DFT results

Task: estimate the r2SCAN+rVV10 result for C7H7MnN7O [Cc, monoclinic] (remark: without LO-TO splitting).
Answer: top optical phonon 3221 cm⁻¹

Q: What does DFT-LDA give for Hf5Mn4Fe [P4/mmm] (remark: doubtful; without LO-TO splitting)?
A: The top optical phonon is 243 cm⁻¹.

Task: estimate the DFT (PBEsol) result for lanthanum niobate (LaNbO4) [C2/m, monoclinic] (remark: without LO-TO splitting).
Answer: top optical phonon 798 cm⁻¹
In the lab, LaNbO4 (C2/c) shows a highest zone-centre phonon of 803 cm⁻¹ (at room temperature, by Raman spectroscopy, on a polycrystal).

Q: What does HSE06 hybrid DFT give for BaCu2Se2 [P-3m1] (remark: without LO-TO splitting)?
A: The top optical phonon is 180 cm⁻¹.